DFT results

formula; symmetry; system; theory; remark; result; lab value
tetragonal NaNbWO6; P-421m; -; r²SCAN; -; harmonic mean of the directional hole effective masses 3.371 m₀; -
double perovskite Ba2ScSbO6; -; v_Sc; r2SCAN with HSE06 band edges; further charges may be stable; "double donor level (2+/+) above Ev 0.88 eV; double donor level (2+/+) below Ec 4.46 eV; transition level (+/2−) above Ev 1.08 eV; transition level (+/2−) below Ec 4.26 eV; triple acceptor level (2−/3−) above Ev 1.23 eV; triple acceptor level (2−/3−) below Ec 4.11 eV"; -
IrGeP; Pmn21; -; r2SCAN shifted to the HSE06 gap; -; "refractive index along the a axis at 589 nm 4.27; refractive index at 589 nm for light polarized along b 4.80; refractive index n in the crystallographic c direction at λ = 589 nm 4.16"; -
In0.25Ga0.75N; P63mc; random alloy; HSE; -; theoretical band gap 2.32 eV; In0.25Ga0.75N (alloy, wurtzite, P63mc): band gap = 2.71 eV (film, spectroscopic ellipsometry)
tetragonal La2RuAg; P4/mmm; -; r²SCAN; -; "unscreened plasma frequency 4.16 eV; rms electron group velocity at EF 4.92 ×10⁵ m/s; ρλ 14.7 ×10⁻¹⁶ Ω m²; lowest free-carrier plasma energy 3.48 eV; Drude plasma energy (maximum over directions) 4.46 eV; ρ × λ (best axis) 12.9 ×10⁻¹⁶ Ω m²"; -
GaAs1−xSbx (x = 0.125)/GaAs heterojunction grown on GaAs(110); -; -; HSE06+SOC; -; "conduction band offset ΔEc (positive if lower in GaAs0.875Sb0.125) 0.006 eV; valence band offset ΔEv (positive if lower in GaAs) 0.225 eV; theoretical Eg(GaAs0.875Sb0.125) 1.073 eV; theoretical Eg(GaAs) 1.304 eV"; -
CaZn10In; Pmmm; -; r²SCAN; -; "bare conduction-electron plasma energy Ep 6.47 eV; smallest eigenvalue of the unscreened plasma frequency tensor 5.89 eV; first (lowest) plasmon energy 11.68 eV; localized surface plasmon resonance quality factor −ε1/ε2 at 633 nm 0.91; αs (opaque sample) 22 %; light transmittance τv of a 10 nm layer 16 %"; -
rhombohedral IrF3 (10-11); R-3c; terminated by half a plane of Ir over F; r²SCAN; -; out-of-plane displacement of outer iridium atoms (positive away from the slab centre) -0.42 angstrom; -
tetragonal La3RhTe2; I4/mmm; -; r2SCAN+rVV10; -; compression modulus 56 GPa; -
tetragonal BeGeAs2; I-42d; n-type conduction; HSE06+SOC; -; "maximum PF/τ at 300 K with a Seebeck coefficient of at least 100 μV/K in magnitude 4.9 ×10¹⁰ W/(m K² s); maximum PF/τ at 600 K with a Seebeck coefficient of at least 100 μV/K in magnitude 27 ×10¹⁰ W/(m K² s)"; -
tetragonal NiAu2In; P4/mmm; on the lattice of PdAu2In; GGA-PBEsol; -; theoretical band gap 0.00 eV; -
AgZr3S6; R-3; -; r²SCAN; -; "average volume of silver atoms by Bader partitioning 18.4 Å³; average volume of zirconium atoms by Bader partitioning 12.6 Å³; average volume of sulfur atoms by Bader partitioning 27.7 Å³"; -
orthorhombic Nb5Ga2Al15 (010); Cmmm; slab: large; RPBE; -; "RPBE adsorption energy of H -0.11 eV; RPBE adsorption energy of N -1.18 eV; hydrogen adsorption energy minus nitrogen adsorption energy calculated with the RPBE functional 1.07 eV"; -
Cu2ZnSiS4; Pc; electrons; r2SCAN+SOC; -; "Seebeck coefficient (1e+18 cm⁻³ doping, 900 K) -600 uV/K; Seebeck coefficient (1e+19 cm⁻³ doping, 900 K) -407 uV/K; Seebeck coefficient (1e+20 cm⁻³ doping, 900 K) -247 uV/K; Seebeck coefficient (1e+21 cm⁻³ doping, 900 K) -122 uV/K"; -
monoclinic Ba2Ca(BO3)2; C2/m; hole trapped by its own lattice distortion; r²SCAN; -; "self-trapping energy EST 0.69 eV; energy level above the valence band maximum 1.89 eV; structural distortion energy ΔE_dist 1.20 eV"; -
rock-salt AgF; -; -; GGA-PBE; -; formation enthalpy -0.93 eV atom⁻¹; formation enthalpy = -48.5 kcal/mol (NaCl type, 298 K)
cubic Ra2MnZrO6; Fm-3m; -; r2SCAN+U; -; valence-band separation Ev1 − Ev2 within the VBM spin channel 0.00 eV; -
monoclinic C18H6F6N2O4; P21/c; v_N; DD-RSH-CAM; -; "donor level (+/0) above Ev 0.83 eV; donor level (+/0) below Ec 3.95 eV; acceptor level (0/−) above Ev 3.63 eV; acceptor level (0/−) below Ec 1.15 eV"; -
orthorhombic TaGa; Cmcm; -; r²SCAN; -; worst-axis ρ0λ 28.5 ×10⁻¹⁶ Ω m²; -
VSnO4; Cmmm; -; PBEsol+U; -; theoretical band gap 1.53 eV; -
orthorhombic SnMoO4; Pnna; -; r²SCAN; -; theoretical band gap 1.41 eV; -
beta-Ga2O3; -; In_Ga-N_O complex; HSE; "In_Ga–N_O(+4) can rearrange into a lower defect; In_Ga–N_O(+4) has rearranged away from the named sites; In_Ga–N_O(+4) may not be converged; the host may rearrange around In_Ga–N_O(+4)"; magnetic moment (q = +4) 1 μB; -
monoclinic Ag2Ga2TeS3; C2; at 300 K; r²SCAN; -; "frequency below which phonons contribute 50% of κL 32 cm⁻¹; frequency below which phonons contribute 90% of κL 122 cm⁻¹"; -
SnHg2Cd2S5; Imm2; -; DFT-LDA; -; harmonic mean of the directional hole effective masses 1.727 m₀; -
ScZr2In; P4/mmm; -; r²SCAN; -; "largest site-resolved magnetic moment 0.40 μB; Js 0.00 T; abs((N_↑ − N_↓)/(N_↑ + N_↓)) at EF 0.00 %; min(E_non-FM) − EFM -10 meV per magnetic atom"; -
orthorhombic Zr4C2As; Cmcm; -; r²SCAN; -; "Im ε_inter at ħω = 3 eV 13; Im ε_inter at ħω = 5 eV 9.3"; -
orthorhombic Zr3InN; Cmcm; -; r²SCAN; -; "occupation n_4d per Zr atom 2.8; barycentre of the filled part of the Zr 4d band referenced to the Fermi energy -2.04 eV; occupation n_5s per In atom 1.1; barycentre of the filled part of the In 5s band referenced to the Fermi energy -6.07 eV; occupation n_5p per In atom 2.5; barycentre of the filled part of the In 5p band referenced to the Fermi energy -2.13 eV"; -
B2 CsI; -; at 1 GPa; GGA-PBEsol; -; "isotropic Poisson ratio (VRH) 0.257; longitudinal sound speed in the polycrystalline material 2.509 km/s; vt (polycrystal) 1.435 km/s; Debye temperature (elastic) 135.8 K"; CsI (CsCl type, Pm-3m) at ambient pressure: Poisson's ratio = 0.26, longitudinal speed of sound = 2.225 km/s (286 K, Hill average of single-crystal elastic constants, ultrasonic pulse), transverse speed of sound = 1.276 km/s (286 K, Hill average from single-crystal constants, ultrasonic pulse), Debye temperature = 116.4 K (286 K, from elastic constants, Hill average from single-crystal constants, ultrasonic pulse)
cubic LuGa3; Pm-3m; -; r²SCAN; -; theoretical band gap 0.00 eV; band gap = 0 eV (a metal, no gap)
V4Mo3Sn; P4/mmm; -; r²SCAN; -; "Im ε_inter at ħω = 3 eV 25; Im ε_inter at ħω = 5 eV 12"; -
rhombohedral CaSn3Te4; R3m; -; r2SCAN+rVV10; without LO-TO splitting; ω_max(Γ) 172 cm⁻¹; -
orthorhombic BaMgO2; Cmcm; Cr_Mg; r2SCAN with HSE06 band edges; -; "ZPL for capture of a valence-band hole (initial charge state +1) 2.64 eV; structural relaxation energy after a defect of charge +1 captures a hole 1.38 eV; average phonon energy ⟨ħω⟩ for hole trapping at a defect of charge +1 68 meV; lower bound on the Huang–Rhys factor S for hole capture in charge state +1 20.4; classical activation barrier to radiationless hole capture at a centre of charge +1 0.28 eV; photoluminescence peak energy for radiative recombination of a valence-band hole with the defect in charge state +1 1.25 eV"; -